Computed values

formula & symmetry & system & expt. & theory & remark & result \\
\hline
zirconium tin germanide (Zr8Sn3Ge) & P422, #89 & - & - & PBEsol & - & lowest zone-centre optic mode frequency (negative when imaginary) 82.62 cm⁻¹ \\
Hf-Ni-Sn compound Hf2Ni2Sn & P4_2/mnm, #136 & - & - & r2SCAN & - & modulus of rigidity 77.9 GPa; elastic modulus 200 GPa; Poisson's ratio (μ) 0.28; crystal density 11.9 g/cm³; incompressibility K 155 GPa; universal anisotropy index A^U 0.08 \\
silver molybdenum oxide (Ag3Mo2O8) & Cmce, #64 & - & - & r2SCAN & - & ρλ along the worst axis 843 ×10⁻¹⁶ Ω m²; charge-current spin polarization P_j -99 % \\
niobium sulfide (Nb5S8) & C2/m, #12 & - & - & r²SCAN+rVV10 & - & average Nb Bader charge 1.55 e; average S Bader charge -0.97 e \\
AgLaO8Se2 & P-1, #2 & - & - & r2SCAN & - & C45 5.6 GPa; C46 0.5 GPa; C56 -2.1 GPa \\
Ce-Sn compound Ce5Sn3 & I4/mcm, #140 & - & volume = 30.59 Å³/atom (diffraction) & r²SCAN+rVV10 & - & average volume per atom 31 Å³/atom \\
a-In0.56Sn0.2Mg0.19Si0.05O1.53 & - & - & - & r²SCAN+rVV10 & a learned potential made the glass & constant-volume specific heat (harmonic approximation, 500 K) 0.478 J g⁻¹ K⁻¹; constant-volume specific heat (harmonic approximation, 600 K) 0.493 J g⁻¹ K⁻¹ \\
GaF2 & C2/c & electrons & - & r²SCAN + spin-orbit coupling & - & largest ratio of power factor to scattering time at room temperature 3.1 ×10¹⁰ W/(m K² s); largest ratio of power factor to scattering time at 600 K 8.7 ×10¹⁰ W/(m K² s); largest ratio of power factor to scattering time at 900 K 16 ×10¹⁰ W/(m K² s) \\
Pt4NiAg & P4/mmm & - & - & PBEsol & - & elastic modulus C13 194.7 GPa; elastic modulus C33 283.6 GPa; elastic modulus C44 89.82 GPa; highest spin moment of any atom 0.730 μ_B; ν_H 0.352; aggregate compressional wave velocity V_P 4.341 km s⁻¹ \\
CaO & P63/mmc & - & CaO (NaCl type, Fm-3m): band gap = 7.0 eV (approximate value) & HSE06 & - & calculated bandgap energy 5.3 eV \\
CaO3Si & C2/c, #15 & - & CaO3Si (P-1): volume = 13.26 Å³/atom (diffraction) & r2SCAN & - & average volume per atom 12 Å³/atom \\
BaCoS2 & P21/m & - & - & r²SCAN shifted to the HSE06 gap & - & long-wavelength index of refraction 2.59; ion-clamped dielectric constant 6.70; real part of the complex refractive index at 589 nm 3.15; optical birefringence (λ → ∞) 0.350; birefringence at a wavelength of 589 nm 0.995; E_onset (direct absorption, α = 1/μm) 2.23 eV \\
Ba3YInS6 & R-3c & at 300 K & - & r²SCAN+rVV10 & - & median phonon MFP for thermal transport 35 nm; median v_g (heat carriers) 2.4 km s⁻¹; median lifetime of heat-carrying phonons 12 ps \\
lithium platinum oxide (Li8PtO6) & R-3, #148 & - & - & r2SCAN & - & maximum polar LO phonon wavenumber 770 cm⁻¹ \\
Ga2TiO5 & P21 & - & - & r2SCAN & - & maximum longitudinal piezoelectric stress coefficient 0.26 C m⁻²; largest longitudinal piezoelectric modulus d 2.0 pC/N; maximum shear piezoelectric charge constant 10.2 pC/N; magnitude of the hydrostatic piezoelectric coefficient d_h 1.2 pC/N; largest longitudinal piezoelectric voltage constant 11.8 mV m/N; maximum piezoelectric coupling k² for the thickness mode 0.2 % \\
Co2FeAl & Fm-3m & -3% biaxial strain in the (001) plane & - & HSE06 & - & lowest zone-centre optic mode frequency (negative when imaginary) 241.3 cm⁻¹ \\
Rb3Au7 & Cmmm & - & - & r²SCAN + spin-orbit coupling & The undoped crystal's own electrons and holes change the coefficient by 10 μV/K or more up to 10²¹ per cm³ at 300 K, up to 10²¹ at 600 K and up to 10²¹ at 900 K, and the second set's often at heavier doping and lower temperature too. Those values, of which some even have their sign reversed, hang on the overlap, and on giving electrons and holes the same relaxation time. r2SCAN can close a real gap. HSE06 gives these bands no gap & undoped electrical conductivity over relaxation time along the c axis at room temperature 360 ×10¹⁸ per Ω m s; undoped electrical conductivity over relaxation time along the c axis at 600 K 350 ×10¹⁸ per Ω m s; undoped electrical conductivity over relaxation time along the c axis at 900 K 340 ×10¹⁸ per Ω m s \\
AgAsGa2Te2 & I-4m2, #119 & - & - & vdW-DF2 & - & maximum phonon frequency at Γ (simulation cell) 211.2 cm⁻¹ \\
sodium indium uranium chloride (Na2InUCl8) & P2/m, #10 & - & - & HSE06 & - & calculated bandgap energy 1.5 eV \\
ytterbium copper arsenide (YbCuAs2) & P4/nmm, #129 & - & - & HSEsol & - & calculated bandgap energy 0.0 eV \\
FMo2O7Sc & P2/c, #13 & hole-type charge carriers & - & r²SCAN + spin-orbit coupling & - & Seebeck coefficient S at T = 600 K and doping concentration 1e+18 cm⁻³ 741 μV/K; Seebeck coefficient S at T = 600 K and doping concentration 1e+19 cm⁻³ 543 μV/K; Seebeck coefficient S at T = 600 K and doping concentration 1e+20 cm⁻³ 346 μV/K; Seebeck coefficient S at T = 600 K and doping concentration 1e+21 cm⁻³ 161 μV/K \\
zirconium oxide (ZrO2) & C2/m, #12 & (010) surface plane, 11.8 Å thick layer & ZrO2 (phase not stated): mean surface energy = 0.6 J/m² & r2SCAN & - & surface energy σ 1.4 J/m^2 \\
Mn2O7Si2 & Cmcm, #63 & - & - & r²SCAN+U & - & energy separation to the next valence band of the same spin 0.00 eV \\
potassium silver americium telluride (KAgAmTe3) & Cmcm, #63 & - & - & r²SCAN+rVV10 & - & average volume per atom 33 Å³/atom \\
calcium zirconium oxide (Ca2Zr3O8) & C2/m, #12 & - & - & r2SCAN & - & √⟨u²⟩ per Cartesian component for Ca at 0 K 0.048 Å; √⟨u²⟩ per Cartesian component for Zr at 0 K 0.035 Å; √⟨u²⟩ per Cartesian component for O at 0 K 0.055 Å \\
CuGaSe4Si & I-4, #82 & (100) surface plane, outermost layer half a plane of Se, subsurface CuGaSi, from the bulk band edges & - & r2SCAN & - & valence band maximum below the vacuum level 6.0 eV \\
Y2MgIr2 & Immm & - & - & r2SCAN & - & ⟨ε_2^inter⟩ (800–2500 nm) 28 \\
Zr-Ti-Zn compound Zr3TiZn8 & R3m, #160 & (0001) surface plane, outermost layer Zr, subsurface Zn & - & r2SCAN & - & vacuum work function 3.6 eV \\
scandium zinc carbide (Sc3ZnC2) & P6_3/mmc, #194 & - & - & r2SCAN & - & m(Zn) 0.07 μ_B \\
Ba-Mg compound BaMg & P4/mmm, #123 & - & - & PET-OMat-S (machine-learned potential) & - & ΔH_f 0.0 eV per atom \\
CNZr8 & Fm-3m, #225 & - & - & SevenNet-l3i5 (machine-learned potential) & - & lowest zone-centre optic mode frequency (negative when imaginary) 54.56 cm⁻¹ \\
GeLa3S2 & Immm, #71 & - & - & r²SCAN+rVV10 & - & La–Ge nearest-neighbor distance 3.00 Å; La–S nearest-neighbor distance 3.00 Å \\